O$_4$PSn$_2$ (space group C2) was studied in r²SCAN+rVV10 (remark: has imaginary modes; may be too low, without LO-TO splitting), where its phonon cut-off frequency ν$_{max}$ equals 1028 cm⁻¹.
S$_2$Se$_2$SiSr$_2$ (space group P2$_1$/m) was studied in r²SCAN+rVV10, where its phonon cut-off frequency ν$_{max}$ equals 545 cm⁻¹, its highest zone-center longitudinal optical phonon frequency equals 543 cm⁻¹, its centroid of the phonon DOS equals 190 cm⁻¹, its equivalent Debye temperature for the first phonon frequency moment equals 365 K, its largest gap in the phonon spectrum equals 98 cm⁻¹ and its zero-point vibrational energy (ZPVE) equals 35.4 meV/atom.
AlInO$_6$Te (space group P$\bar{3}$1c) was studied in DFT (r2SCAN), where its phonon cut-off frequency ν$_{max}$ equals 786 cm⁻¹, its highest zone-center longitudinal optical phonon frequency equals 786 cm⁻¹, its centroid of the phonon DOS equals 429 cm⁻¹, its equivalent Debye temperature for the first phonon frequency moment equals 823 K, its largest gap in the phonon spectrum equals 21 cm⁻¹ and its zero-point vibrational energy (ZPVE) equals 79.7 meV/atom.
IrGe4 (space group P3121) was studied in DFT (r2SCAN), where its phonon cut-off frequency ν$_{max}$ equals 270 cm⁻¹, its centroid of the phonon DOS equals 160 cm⁻¹, its equivalent Debye temperature for the first phonon frequency moment equals 306 K, its largest gap in the phonon spectrum equals 0 cm⁻¹, its zero-point vibrational energy (ZPVE) equals 29.7 meV/atom and its specific heat capacity at constant volume c$_V$ (T = 298 K) equals 0.245 J/(g K). As measured, it has a Debye temperature of 362 K (single crystal, calorimetric, low-temperature specific heat).
Within DFT (r2SCAN), Ba$_2$O$_3$Zn (space group C2/c) is found to have a phonon cut-off frequency ν$_{max}$ of 613 cm⁻¹, a highest zone-center longitudinal optical phonon frequency of 613 cm⁻¹, a centroid of the phonon DOS of 224 cm⁻¹, an equivalent Debye temperature for the first phonon frequency moment of 430 K, a largest gap in the phonon spectrum of 71 cm⁻¹ and a zero-point vibrational energy (ZPVE) of 41.7 meV/atom.
Within DFT (r2SCAN), In$_2$MgO$_6$Ti (space group R3) is found to have a phonon cut-off frequency ν$_{max}$ of 709 cm⁻¹, a highest zone-center longitudinal optical phonon frequency of 707 cm⁻¹, a centroid of the phonon DOS of 358 cm⁻¹, an equivalent Debye temperature for the first phonon frequency moment of 686 K, a largest gap in the phonon spectrum of 37 cm⁻¹ and a zero-point vibrational energy (ZPVE) of 66.5 meV/atom.
Ba$_6$Cl$_2$O$_{12}$PtRu$_2$ (space group P$\bar{3}$m1) was studied in DFT (r2SCAN), where its phonon cut-off frequency ν$_{max}$ equals 773 cm⁻¹, its centroid of the phonon DOS equals 269 cm⁻¹, its equivalent Debye temperature for the first phonon frequency moment equals 516 K, its largest gap in the phonon spectrum equals 29 cm⁻¹, its zero-point vibrational energy (ZPVE) equals 50.1 meV/atom and its specific heat capacity at constant volume c$_V$ (T = 298 K) equals 0.324 J/(g K).
Al$_4$O$_7$V (space group Cmcm) was studied in r²SCAN+U, where its phonon cut-off frequency ν$_{max}$ equals 956 cm⁻¹, its highest zone-center longitudinal optical phonon frequency equals 956 cm⁻¹, its centroid of the phonon DOS equals 472 cm⁻¹, its equivalent Debye temperature for the first phonon frequency moment equals 906 K, its largest gap in the phonon spectrum equals 0 cm⁻¹ and its zero-point vibrational energy (ZPVE) equals 87.8 meV/atom.
LaO$_{16}$V$_4$Y$_3$ (space group C222) was studied in DFT (r2SCAN), where its phonon cut-off frequency ν$_{max}$ equals 963 cm⁻¹, its highest zone-center longitudinal optical phonon frequency equals 960 cm⁻¹, its centroid of the phonon DOS equals 384 cm⁻¹, its equivalent Debye temperature for the first phonon frequency moment equals 736 K, its largest gap in the phonon spectrum equals 262 cm⁻¹ and its zero-point vibrational energy (ZPVE) equals 71.3 meV/atom.
Sr6Te5Se (space group C2/m) was studied in r²SCAN+rVV10, where its phonon cut-off frequency ν$_{max}$ equals 174 cm⁻¹, its highest zone-center longitudinal optical phonon frequency equals 174 cm⁻¹, its centroid of the phonon DOS equals 101 cm⁻¹, its equivalent Debye temperature for the first phonon frequency moment equals 194 K, its largest gap in the phonon spectrum equals 0 cm⁻¹ and its zero-point vibrational energy (ZPVE) equals 18.8 meV/atom.
Ca$_4$S$_5$Sn (space group I4) was studied in DFT (r2SCAN), where its phonon cut-off frequency ν$_{max}$ equals 330 cm⁻¹, its highest zone-center longitudinal optical phonon frequency equals 330 cm⁻¹, its centroid of the phonon DOS equals 181 cm⁻¹, its equivalent Debye temperature for the first phonon frequency moment equals 346 K, its largest gap in the phonon spectrum equals 0 cm⁻¹ and its zero-point vibrational energy (ZPVE) equals 33.6 meV/atom.
Within r²SCAN+rVV10, ordered Mg$_{0.5}$Zn$_{0.5}$Te (space group Pmn2$_1$) is found to have a phonon cut-off frequency ν$_{max}$ of 286 cm⁻¹, a highest zone-center longitudinal optical phonon frequency of 286 cm⁻¹, a centroid of the phonon DOS of 144 cm⁻¹, an equivalent Debye temperature for the first phonon frequency moment of 277 K, a largest gap in the phonon spectrum of 51 cm⁻¹ and a zero-point vibrational energy (ZPVE) of 26.8 meV/atom.
Within r²SCAN+rVV10, In$_2$S$_2$Se$_2$Zn (space group C2) is found to have a phonon cut-off frequency ν$_{max}$ of 333 cm⁻¹, a highest zone-center longitudinal optical phonon frequency of 333 cm⁻¹, a centroid of the phonon DOS of 171 cm⁻¹, an equivalent Debye temperature for the first phonon frequency moment of 328 K, a largest gap in the phonon spectrum of 34 cm⁻¹ and a zero-point vibrational energy (ZPVE) of 31.8 meV/atom.
triberyllium diphosphide (space group P4$_2$/nmc) was studied in DFT (r2SCAN), where its phonon cut-off frequency ν$_{max}$ equals 655 cm⁻¹, its centroid of the phonon DOS equals 375 cm⁻¹, its equivalent Debye temperature for the first phonon frequency moment equals 720 K, its largest gap in the phonon spectrum equals 0 cm⁻¹, its zero-point vibrational energy (ZPVE) equals 69.8 meV/atom and its specific heat capacity at constant volume c$_V$ (T = 298 K) equals 1.06 J/(g K).
Na$_4$Se$_4$Sn (space group P$\bar{4}$2$_1$c) was studied in r²SCAN+rVV10, where its phonon cut-off frequency ν$_{max}$ equals 253 cm⁻¹, its highest zone-center longitudinal optical phonon frequency equals 253 cm⁻¹, its centroid of the phonon DOS equals 137 cm⁻¹, its equivalent Debye temperature for the first phonon frequency moment equals 262 K, its largest gap in the phonon spectrum equals 13 cm⁻¹ and its zero-point vibrational energy (ZPVE) equals 25.4 meV/atom.
WCl3 (space group P1) was studied in r²SCAN+U+rVV10, where its phonon cut-off frequency ν$_{max}$ equals 362 cm⁻¹, its centroid of the phonon DOS equals 197 cm⁻¹, its equivalent Debye temperature for the first phonon frequency moment equals 378 K, its largest gap in the phonon spectrum equals 72 cm⁻¹, its zero-point vibrational energy (ZPVE) equals 36.6 meV/atom and its specific heat capacity at constant volume c$_V$ (T = 298 K) equals 0.314 J/(g K).
AgMgY (space group P$\bar{6}$2m) was studied in DFT (r2SCAN), where its phonon cut-off frequency ν$_{max}$ equals 259 cm⁻¹, its centroid of the phonon DOS equals 135 cm⁻¹, its equivalent Debye temperature for the first phonon frequency moment equals 259 K, its largest gap in the phonon spectrum equals 54 cm⁻¹, its zero-point vibrational energy (ZPVE) equals 25.1 meV/atom and its specific heat capacity at constant volume c$_V$ (T = 298 K) equals 0.325 J/(g K).
Ca$_6$FNSn$_2$ (space group Fm$\bar{3}$m) was studied in DFT (r2SCAN), where its phonon cut-off frequency ν$_{max}$ equals 463 cm⁻¹, its highest zone-center longitudinal optical phonon frequency equals 452 cm⁻¹, its centroid of the phonon DOS equals 185 cm⁻¹, its equivalent Debye temperature for the first phonon frequency moment equals 354 K, its largest gap in the phonon spectrum equals 95 cm⁻¹ and its zero-point vibrational energy (ZPVE) equals 34.4 meV/atom.
Within r²SCAN+rVV10, ordered Sr$_{0.25}$Ca$_{0.75}$Se (space group P4/mmm) is found to have a phonon cut-off frequency ν$_{max}$ of 264 cm⁻¹, a highest zone-center longitudinal optical phonon frequency of 264 cm⁻¹, a centroid of the phonon DOS of 144 cm⁻¹, an equivalent Debye temperature for the first phonon frequency moment of 276 K, a largest gap in the phonon spectrum of 0 cm⁻¹ and a zero-point vibrational energy (ZPVE) of 26.8 meV/atom.
Within r²SCAN+U, spinel MnO$_4$Rh$_2$ is found to have a phonon cut-off frequency ν$_{max}$ of 611 cm⁻¹, a centroid of the phonon DOS of 377 cm⁻¹, an equivalent Debye temperature for the first phonon frequency moment of 723 K, a largest gap in the phonon spectrum of 50 cm⁻¹, a zero-point vibrational energy (ZPVE) of 70.1 meV/atom and a specific heat capacity at constant volume c$_V$ (T = 298 K) of 0.402 J/(g K).
CoNiSi$_4$ (space group P4/mmm) was studied in DFT (r2SCAN), where its phonon cut-off frequency ν$_{max}$ equals 441 cm⁻¹, its centroid of the phonon DOS equals 302 cm⁻¹, its equivalent Debye temperature for the first phonon frequency moment equals 579 K, its largest gap in the phonon spectrum equals 0 cm⁻¹, its zero-point vibrational energy (ZPVE) equals 56.1 meV/atom and its specific heat capacity at constant volume c$_V$ (T = 298 K) equals 0.542 J/(g K).
H$_3$ISr$_2$ (space group P$\bar{3}$m1) was studied in DFT (r2SCAN), where its phonon cut-off frequency ν$_{max}$ equals 1024 cm⁻¹, its highest zone-center longitudinal optical phonon frequency equals 1024 cm⁻¹, its centroid of the phonon DOS equals 442 cm⁻¹, its equivalent Debye temperature for the first phonon frequency moment equals 848 K, its largest gap in the phonon spectrum equals 284 cm⁻¹ and its zero-point vibrational energy (ZPVE) equals 82.2 meV/atom.
V3WSe8 (space group Cm) was studied in r²SCAN+rVV10 (remark: may be too low, without LO-TO splitting), where its phonon cut-off frequency ν$_{max}$ equals 354 cm⁻¹.
Within r²SCAN+rVV10, BaCd$_2$P$_2$ (space group P$\bar{3}$m1) is found to have a phonon cut-off frequency ν$_{max}$ of 289 cm⁻¹, a highest zone-center longitudinal optical phonon frequency of 284 cm⁻¹, a centroid of the phonon DOS of 151 cm⁻¹, an equivalent Debye temperature for the first phonon frequency moment of 290 K, a largest gap in the phonon spectrum of 47 cm⁻¹ and a zero-point vibrational energy (ZPVE) of 28.1 meV/atom.
Within DFT (r2SCAN), MoNa$_2$O$_8$PTb (space group Ibca) is found to have a phonon cut-off frequency ν$_{max}$ of 1150 cm⁻¹.
Ta2Te3 (space group C2/m) was studied in r²SCAN+rVV10, where its phonon cut-off frequency ν$_{max}$ equals 220 cm⁻¹, its centroid of the phonon DOS equals 126 cm⁻¹, its equivalent Debye temperature for the first phonon frequency moment equals 243 K, its largest gap in the phonon spectrum equals 0 cm⁻¹, its zero-point vibrational energy (ZPVE) equals 23.5 meV/atom and its specific heat capacity at constant volume c$_V$ (T = 298 K) equals 0.162 J/(g K).
CaNiAl9 (space group P63/mmc) was studied in DFT (r2SCAN), where its phonon cut-off frequency ν$_{max}$ equals 366 cm⁻¹, its centroid of the phonon DOS equals 227 cm⁻¹, its equivalent Debye temperature for the first phonon frequency moment equals 435 K, its largest gap in the phonon spectrum equals 0 cm⁻¹, its zero-point vibrational energy (ZPVE) equals 42.2 meV/atom and its specific heat capacity at constant volume c$_V$ (T = 298 K) equals 0.721 J/(g K).
Within DFT (r2SCAN), AsMgO$_5$V (space group P2$_1$2$_1$2$_1$) is found to have a phonon cut-off frequency ν$_{max}$ of 931 cm⁻¹, a highest zone-center longitudinal optical phonon frequency of 931 cm⁻¹, a centroid of the phonon DOS of 407 cm⁻¹, an equivalent Debye temperature for the first phonon frequency moment of 780 K, a largest gap in the phonon spectrum of 56 cm⁻¹ and a zero-point vibrational energy (ZPVE) of 75.6 meV/atom.
PRhZr (space group Pnma) was studied in DFT (r2SCAN) (remark: may be too low, without LO-TO splitting), where its phonon cut-off frequency ν$_{max}$ equals 377 cm⁻¹.
calcium amidoborane (space group C2) was studied in r²SCAN+rVV10, where its phonon cut-off frequency ν$_{max}$ equals 3528 cm⁻¹, its highest zone-center longitudinal optical phonon frequency equals 3528 cm⁻¹, its centroid of the phonon DOS equals 1170 cm⁻¹, its equivalent Debye temperature for the first phonon frequency moment equals 2245 K, its largest gap in the phonon spectrum equals 1054 cm⁻¹ and its zero-point vibrational energy (ZPVE) equals 217.6 meV/atom.
Within r²SCAN+rVV10, α-V2O5 (space group Pmmn) is found to have a phonon cut-off frequency ν$_{max}$ of 1106 cm⁻¹, a highest zone-center longitudinal optical phonon frequency of 1104 cm⁻¹, a centroid of the phonon DOS of 425 cm⁻¹, an equivalent Debye temperature for the first phonon frequency moment of 815 K, a largest gap in the phonon spectrum of 35 cm⁻¹ and a zero-point vibrational energy (ZPVE) of 79.0 meV/atom.
α-silver antimony disulfide (space group C2/c) was studied in DFT (r2SCAN), where its phonon cut-off frequency ν$_{max}$ equals 336 cm⁻¹, its highest zone-center longitudinal optical phonon frequency equals 336 cm⁻¹, its centroid of the phonon DOS equals 159 cm⁻¹, its equivalent Debye temperature for the first phonon frequency moment equals 304 K, its largest gap in the phonon spectrum equals 42 cm⁻¹ and its zero-point vibrational energy (ZPVE) equals 29.5 meV/atom.